Simulation summary

r2SCAN+SOC gives AsCdPSi in I2<sub>1</sub>2<sub>1</sub>2<sub>1</sub> an undoped electrical conductivity over relaxation time along the a axis at 900 K of 0.00067 ×10¹⁸ per Ω m s, an intrinsic b-axis conductivity normalised by the relaxation time τ at 900 K of 0.00069 ×10¹⁸ per Ω m s and a relaxation-time-normalized electrical conductivity of the undoped crystal parallel to the c axis at 900 K of 0.00062 ×10¹⁸ per Ω m s.
r2SCAN+rVV10 predicts that Ta₂O₅-Nb₂O₅ glass (molar ratio 53:47) (remark: a learned potential made the glass; the cells have voids; this method failed its lab check; its conductivities tend to be low) has a 600 K thermal conductivity by the Allen-Feldman (AF) method of 0.731 W/(m K).
DFT (r2SCAN) gives the (111) surface of VMn in Pm-3m (ending in half a plane of Mn over V) an E<sub>surf</sub> of 2.46 J m⁻².
DFT (r2SCAN) predicts that F<sub>6</sub>NaSb in Fm-3m has a V/N of 18.0 Å³ per atom. Measurements on F6NaSb (Fm-3m) find a volume of 17.13 Å³/atom (diffraction).
DFT (r2SCAN) gives Al<sub>4</sub>CoPt<sub>3</sub> in Im-3m a ρ<sub>calc</sub> of 11.28 g/cm³, a decomposition energy (negative if stable) of 80 meV/atom, a cohesive energy of 5.40 eV/atom and a DOS at E<sub>F</sub> of 0.28 per eV per atom.
MACE-MPA-0 (machine-learned potential) predicts that Mg3TiCoRh3 in I212121 has a heat of formation of -0.50 eV/atom.
DFT (r2SCAN) predicts that Mn<sub>2</sub>MoP<sub>4</sub>W in P-6m2 has a principal EFG component V<sub>zz</sub> at the Mn site of -3.06 ×10²¹ V/m², a manganese electric field gradient (EFG) asymmetry parameter of 0.00, a size of the Mn NMR quadrupolar coupling C<sub>Q</sub> of 24.4 MHz and a highest pure quadrupole resonance frequency of manganese of 7.32 MHz.
DFT (r2SCAN) gives Ir2Zn2B in Cmcm a L* of 74, an a* (CIELAB colour) of -2, a b* coordinate in CIELAB colour space of 2 and a CIELAB chroma of 3.
DFT (r2SCAN) predicts that CuGa<sub>4</sub>Ir<sub>3</sub>Sr<sub>2</sub> in P-4m2 has a C<sub>11</sub> of 156 GPa, a C<sub>12</sub> of 65.1 GPa, a C<sub>13</sub> of 103 GPa, a C<sub>33</sub> of 155 GPa, a C<sub>44</sub> of 36.9 GPa and a C<sub>66</sub> of 15.8 GPa.
DFT (r2SCAN) predicts that Mo<sub>15</sub>Ti in Cmmm has a Ti 3d orbital occupancy per atom of 2.8, an occupied Ti 3d band center relative to the Fermi level of -1.88 eV, a Mo 4d orbital occupancy per atom of 5.2 and an occupied Mo 4d band center relative to the Fermi level of -2.82 eV.
HSE03 gives the (101) surface of Hf5AlPb2 in I4/mcm (9.8 Å film) a work function Φ of 3.71 eV.
DFT (r2SCAN) gives AlC<sub>2</sub>Cr<sub>2</sub>Ti in P6<sub>3</sub>/mmc a √⟨u²⟩ per Cartesian component for Ti at 0 K of 0.035 Å, a √⟨u²⟩ per Cartesian component for Cr at 0 K of 0.037 Å, a √⟨u²⟩ per Cartesian component for Al at 0 K of 0.051 Å and a √⟨u²⟩ per Cartesian component for C at 0 K of 0.050 Å.
RPA@r2SCAN predicts that AuMgPdZr in F-43m has a heat of formation of -0.63 eV/atom.
r2SCAN+rVV10 gives HfS<sub>5</sub>SeZr in Pm a r.m.s. amplitude of vibration of hafnium parallel to the a axis at 298 K of 0.087 Å, an rms vibrational amplitude of Hf in the b direction at 298 K of 0.066 Å, an rms displacement of Hf along c at 298 K of 0.086 Å, a r.m.s. amplitude of vibration of zirconium parallel to the a axis at 298 K of 0.083 Å, an rms vibrational amplitude of Zr in the b direction at 298 K of 0.068 Å and an rms displacement of Zr along c at 298 K of 0.087 Å.
r2SCAN+rVV10 with HSE06 band edges gives Se-site F (FSe) in AgInSeTe in Cc (in the growth regime where the defect forms most readily) (remark: further charges may be stable) an energy of defect formation with the Fermi level at the gap centre of 1.32 eV.
DFT (r2SCAN) gives lonsdaleite (C) in P63/mmc a V/N of 5.7 Å³ per atom. Measurements on it find a volume of 5.56 Å³/atom (diffraction).